First-principles data

Ti2MnIr2AgAl2 (P-4m2); r2SCAN; imaginary part of the interband dielectric function at 3 eV: 22; imaginary part of the interband dielectric function at 5 eV: 12
BaBeSiO4 (Cm); r2SCAN; ⟨q_Bader⟩(Ba): 1.65 e; ⟨q_Bader⟩(Be): 1.77 e; ⟨q_Bader⟩(Si): 3.33 e; ⟨q_Bader⟩(O): -1.69 e
Pt3Au2 (R-3m), (10-11) slab, 9.7-Å-thick slab; PBEsol; electron work function: 5.5 eV
largely disordered IrLa/amorphous Al2O3 interface, with 2 O/nm² at the interface; r2SCAN (remark: a learned potential made the glass); work function of the separated electrode: 2.818 eV; work of separation with slabs frozen at the interface geometry: 3.181 J m⁻²
Fm-3m PbS (111) with a P6_3/mmc Zr2InN (0001) overlayer; r2SCAN+rVV10 with HSE06 band edges (remark: this method failed a lab check: a barrier's change between two metals on one substrate); Schottky barrier to the valence band: 0.39 eV
NbFeRuPt (Pmmm); r2SCAN; density of states at the Fermi level with spin-orbit coupling: 0.48 per eV per atom; atomisation energy per atom including spin-orbit effects: 5.92 eV atom⁻¹
RbK2GeF8 (P2/m); r2SCAN; electron m* (∥ a): 12 m₀
FeNiSi (Pnma), double counting: fixed, bands: r2scan, kelvin: 600; r2SCAN+DMFT at 600 K with a fixed double counting; magnetic-ion share of the DMFT DOS at the gap edge where that share is smaller (0 if gapless or if a wide band sets the gap): 0.00 %; average long-lived magnetic moment of the Fe atoms from DMFT: 0.73 Bohr magnetons
Ag4Zn5, (100) film, ~8 Å thick ({110} of the parent cubic lattice); optPBE-vdW; electronic DOS in a window of about ±0.2 eV centered on the Fermi energy: 0.337 states/eV per atom
hcp Fe (P63/mmc), spins up-up-down; WC (remark: doubtful: it includes the strain energy of another functional's geometry); energy relative to the FM-initialized state: -0.02 meV per Fe atom
CaNiIn4 (Cmcm), (100) slab, treated as non-magnetic; PBEsol; electron work function: 4.0 eV
goethite (iron oxyhydroxide); r2SCAN+U; volume: 9 Å3/atom; vs experiment: volume = 8.55 Å³/atom (298 K, diffraction)